Computed values

When WSe2 [P-6m2] is calculated with HSE06 hybrid DFT, the electronic contribution to the dielectric constant is 10.8, the refraction index is 3.28, the birefringence Δn is 1.370, the sub-bandgap reflectance is 0.284 and the electronic polarizability is 11.7 Å³ per formula unit. As measured, WSe2 (P63/mmc) has a refractive index of 4.5 (at 589 nm, only one index listed). As measured, WSe2 (layered, uniaxial, P63/mmc) has a size of the birefringence of 1.34 (at 1550 nm, optically negative, spectroscopic ellipsometry).

When P2S6Sn2 [P2_1/c] is calculated with r2SCAN meta-GGA, the electronic contribution to the dielectric constant is 7.11, the lattice contribution to the static dielectric constant is 25.2, the refraction index is 2.67, the birefringence Δn is 0.237, the sub-bandgap reflectance is 0.207 and the electronic polarizability is 38.5 Å³ per formula unit. Experimentally, P2S6Sn2 (Pc) has a refractive index of 2.8 (single crystal, at 1313 nm).

When Ba2CrFO3 [P4/nmm] is calculated with r2SCAN+U and HSE06, the electronic contribution to the dielectric constant is 3.73, the lattice contribution to the static dielectric constant is 10.0, the refraction index is 1.93, the birefringence Δn is 0.089, the sub-bandgap reflectance is 0.101 and the electronic polarizability is 12.4 Å³ per formula unit.

We ran r2SCAN and r2SCAN+rVV10 on AlIn2Sb3 [I-4m2] and found that its electronic contribution to the dielectric constant is 12.8, its lattice contribution to the static dielectric constant is 1.78, its refraction index is 3.58, its birefringence Δn is 0.019, its sub-bandgap reflectance is 0.318 and its electronic polarizability is 37.4 Å³ per formula unit.

We ran HSE06 hybrid DFT on HfO4Ti [P2/c] and found that its electronic contribution to the dielectric constant is 5.02, its refraction index is 2.24, its birefringence Δn is 0.138, its sub-bandgap reflectance is 0.147 and its electronic polarizability is 8.59 Å³ per formula unit. Experiment gives HfO4Ti (orthorhombic, Pbcn) a refractive index of 2.08 (film, at 550 nm, as deposited, XPS Hf:Ti 0.48:0.52).

When HfMgN2 [Pnma] is calculated with r2SCAN meta-GGA, the electronic contribution to the dielectric constant is 5.81, the lattice contribution to the static dielectric constant is 13.3, the refraction index is 2.41, the birefringence Δn is 0.227, the sub-bandgap reflectance is 0.171 and the electronic polarizability is 7.64 Å³ per formula unit.

When ABW-type LiZnPO4·H2O is calculated with r2SCAN meta-GGA, the electronic contribution to the dielectric constant is 2.46, the lattice contribution to the static dielectric constant is 2.91, the refraction index is 1.57, the birefringence Δn is 0.028, the sub-bandgap reflectance is 0.049 and the electronic polarizability is 8.33 Å³ per formula unit.

When O12Se2TlV3 [P6_3] is calculated with HSE06 hybrid DFT, the electronic contribution to the dielectric constant is 4.17, the refraction index is 2.04, the birefringence Δn is 0.277, the sub-bandgap reflectance is 0.117 and the electronic polarizability is 31.1 Å³ per formula unit.

When HfO5Y2 [C2/c] is calculated with r2SCAN meta-GGA, the electronic contribution to the dielectric constant is 3.93, the lattice contribution to the static dielectric constant is 14.3, the refraction index is 1.98, the birefringence Δn is 0.076, the sub-bandgap reflectance is 0.108 and the electronic polarizability is 13.3 Å³ per formula unit.

When CaBi2O4 [C2/c] is calculated with r2SCANh, the electronic contribution to the dielectric constant is 4.27, the frequency of the lowest Γ-point optical mode is 32 cm^-1 and the highest Γ-point phonon frequency including LO–TO splitting is 678 cm^-1.

When BaLaON [Pca21] is calculated with r2SCAN meta-GGA, the electronic contribution to the dielectric constant is 4.94, the lattice contribution to the static dielectric constant is 10.7, the refraction index is 2.22, the birefringence Δn is 0.064, the sub-bandgap reflectance is 0.144 and the electronic polarizability is 12.7 Å³ per formula unit.